Computed values

Task: estimate the r2SCAN meta-GGA result for TiFeCoNi in #47.
Answer: cell volume per atom 11.9 Å^3/atom

Task: estimate the r2SCAN meta-GGA result for Ba₂InTaO₆ in #225 (at a temperature of 300 K).
Answer: heat-carrier mean free path (median) 14 nm, median vg of heat-carrying phonons 2.9 km s⁻¹ and thermal-conductivity-weighted median phonon lifetime 6.0 ps

Q: What does HSE06 hybrid DFT give for LuVN₂ in #194 (same cell size and shape as LuNbN₂)?
A: The calculated Eg is 0.33 eV.

Task: estimate the HSE06 hybrid DFT result for Na₃In₂(PO₄)₃ in #15.
Answer: calculated Eg 5.37 eV

Q: What does MACE-MPA-0 (machine-learned potential) give for CdCu₂SiSe₄ in #121?
A: The lowest optical phonon frequency at Γ (imaginary shown as negative) is 47.93 cm^-1.

Q: What does r²SCAN+U give for Sr₂AlWO₆ in #139?
A: The W-projected spin moment magnitude from a calculation with spin-orbit coupling is 0.39 μ_B.

Q: What does r²SCAN+rVV10 give for ordered Sr₀.₂Ca₀.₈Te in #139 (at a temperature of 600 K)?
A: The lattice thermal conductivity κL is 3.7 W m-1 K-1, the kL (no isotope scattering) is 3.7 W m-1 K-1, the lattice thermal conductivity at a grain size of 100 nm is 2.4 W m-1 K-1, the lattice thermal diffusivity (D_lat) is 3.0 mm²/s, the heat capacity at constant volume (Cv) is 1.24 MJ/(m³ K) and the anharmonic phonon linewidth as a percentage of phonon frequency (weighted by heat capacity) is 3.8.

Task: estimate the r2SCAN meta-GGA result for NbPd₉Zn₂ in #123.
Answer: Nb 4d contribution to N(EF) in states per eV per Nb atom 0.65, Pd 4d contribution to N(EF) in states per eV per Pd atom 0.69 and Zn 3d contribution to N(EF) in states per eV per Zn atom 0.012

Task: estimate the r2SCAN meta-GGA result for BiScNbO₆ in #102.
Answer: ρλ figure of merit along the worst transport axis 101 ×10⁻¹⁶ Ω m²

Task: estimate the r2SCAN meta-GGA result for Sr₂Ag₃Sn₂ in #12.
Answer: cell volume per atom 26.2 Å^3/atom

Q: What does r2SCAN meta-GGA give for the 99Ru Mössbauer spectrum of Y₂RuZn₂ in #71?
A: The Ru isomer shift δ (vs. Ru metal) is -0.18 mm/s, the electric quadrupole interaction parameter eQV_zz for ruthenium is -0.97 mm/s, the Vzz at the Ru nucleus is -12.5 ×10²¹ V/m² and the EFG asymmetry parameter η at the Ru site is 0.40.

Task: estimate the PET-OMAD-S (machine-learned potential) result for RbRhS₂ in #160.
Answer: cell volume per atom 20.5 Å^3/atom

Task: estimate the MACE-MPA-0 (machine-learned potential) result for TaMoCo₂ in #47 (remark: without LO-TO splitting).
Answer: highest-frequency Γ mode without LO–TO splitting 215 cm^-1

Q: What does r²SCAN+rVV10 with HSE06 band edges give for AlF₃(011̄2) grown on CuBS₂(101)?
A: The VBO (AlF₃ − CuBS₂) is -6.98 eV and the CBO (AlF₃ − CuBS₂) is 1.03 eV.

Task: estimate the r²SCAN+U+rVV10 result for Rb3VBr7 in Cm.
Answer: CBM effective mass 2.60 m_0

Task: estimate the r2SCAN meta-GGA result for B₂O₃ in #41.
Answer: bulk modulus 231 GPa
In experiments on B2O3 (amorphous), the bulk modulus is 12.1 GPa (293 K).

Q: What does r²SCAN, corrected for spin-orbit coupling give for C14 Laves phase HfMn₂?
A: The E_form is -0.20 eV/atom.
As measured, HfMn2 (P63/mmc) has a formation enthalpy of -60.9 kJ/mol (powder, high-temperature direct synthesis calorimetry).

Q: What does r2SCAN meta-GGA give for Ti₂VNi₉ in #123?
A: The reflectivity for light of wavelength 450 nm is 69 %, the reflectivity for light of wavelength 550 nm is 65 %, the reflectivity for light of wavelength 633 nm is 67 % and the reflectivity for light of wavelength 650 nm is 67 %.

Q: What does r²SCAN+rVV10 give for P4/mmm MnPt(110) on I4/mmm Nd2O2Te(102)?
A: The minimum atom–atom distance between film and substrate is 1.97 angstrom and the interface dipole (ID) is 1.37 eV.

Task: estimate the HSE06 hybrid DFT result for L21 MnCo₂Ge ((001) plane strained biaxially by -3%).
Answer: density of states within about 0.2 eV of the Fermi energy 0.358 states/eV per atom, spin polarization near the Fermi level -5.71 %, max. atomic spin moment ms 3.577 μ_B, energy difference ΔE with respect to the unstrained lattice 18.18 meV per atom and average of the two in-plane principal stresses (tension taken as positive) -8.454 GPa
Experimentally, unstrained MnCo2Ge (Fm-3m) has an ordered moment of 3.25 μB (for Mn, XMCD).

Q: What does r²SCAN+rVV10 give for Li3VO4·8H2O in Pc?
A: The V 3d PDOS per atom integrated over occupied states is 2.9, the occupied V 3d band centre relative to the VBM is -2.28 eV, the O 2p PDOS per atom integrated over occupied states is 5.0, the occupied O 2p band centre relative to the VBM is -2.72 eV, the H 1s PDOS per atom integrated over occupied states is 0.4 and the occupied H 1s band centre relative to the VBM is -6.34 eV.

Task: estimate the r²SCAN+rVV10 shifted to the HSE06 gap result for SrCaZnSbAs in #36.
Answer: calculated onset energy in excess of the band gap Eg 0.13 eV, optical absorption edge at 10 μm⁻¹ (direct transitions only) 2.10 eV, direct optical absorption coefficient α at λ = 589 nm 10 per μm and theoretical maximum power conversion efficiency of a 0.5 μm thick solar cell from direct absorption 26.8 %

Q: What does r2SCAN meta-GGA give for GaSb?
A: The ε_elec from r2SCAN is 15.16.
Experimentally, GaSb (F-43m) has an electronic permittivity of 14.44 (300 K, reflectance and oscillator fit).

Q: What does r2SCAN meta-GGA give for CuNiCo₄Se₈ in #216?
A: The σ_abs/V for a small spherical nanoparticle in water at λ = 400–700 nm is 17 μm²/μm³ and the σ_abs/V for a small spherical nanoparticle in water at λ = 700–1350 nm is 5.7 μm²/μm³.

Task: estimate the r²SCAN+U result for FeSe₂O₅ in #15.
Answer: Vzz at the Fe nucleus 19.3 ×10²¹ V/m², EFG asymmetry parameter η at the Fe site 0.34, Vzz at the Se nucleus -36.9 ×10²¹ V/m² and EFG asymmetry parameter η at the Se site 0.50

Q: What does r2SCAN meta-GGA give for ScZr₄ in #74?
A: The σ_abs/V for a small spherical nanoparticle in water at λ = 400–700 nm is 13 μm²/μm³ and the σ_abs/V for a small spherical nanoparticle in water at λ = 700–1350 nm is 5.1 μm²/μm³.

Task: estimate the HSE12s result for TiV₅Sb₂ in #115.
Answer: density of states within about 0.4 eV of the Fermi energy 0.602 states/eV per atom

Q: What does r2SCAN meta-GGA give for Ba₂SnP₂ in #71?
A: The crystal density is 5.260 g/cm^3, the ⟨dNN⟩ is 2.852 angstrom, the unit-cell parameter a is 4.687 angstrom, the unit cell dimension b is 6.243 angstrom, the cell parameter along the c axis is 9.825 angstrom and the ⟨dNN⟩ (P site, 9-fold coordination) is 3.184 angstrom.

Task: estimate the r²SCAN shifted to the HSE06 gap result for Al2GeO5 in Pnnm.
Answer: refractive index along the a axis at 589 nm 1.67, nb(589 nm) 1.67 and refractive index n in the crystallographic c direction at λ = 589 nm 1.66

Q: What does r2SCAN meta-GGA give for BaSr2FeO5 in Immm (spins alternating (110) planes) (remark: doubtful)?
A: The net magnetization is 0.11 Bohr magnetons per atom.

Q: What does r2SCAN meta-GGA give for CaY₃S₄ in #139?
A: The plasma frequency ωp is 5.33 eV, the vF,rms is 8.35 ×10⁵ m/s, the ρλ is 15.2 ×10⁻¹⁶ Ω m², the ωp,min is 3.58 eV, the Drude plasma energy (maximum over directions) is 6.01 eV and the resistivity–mean free path product along the best axis is 12.2 ×10⁻¹⁶ Ω m².

Task: estimate the r²SCAN+rVV10 result for the Ni₃B(001)/Cu₂CdSiS₄(110) interface (remark: this method failed a lab check: work of separation).
Answer: work per unit area to separate the interface into two free surfaces 1.84 J m⁻²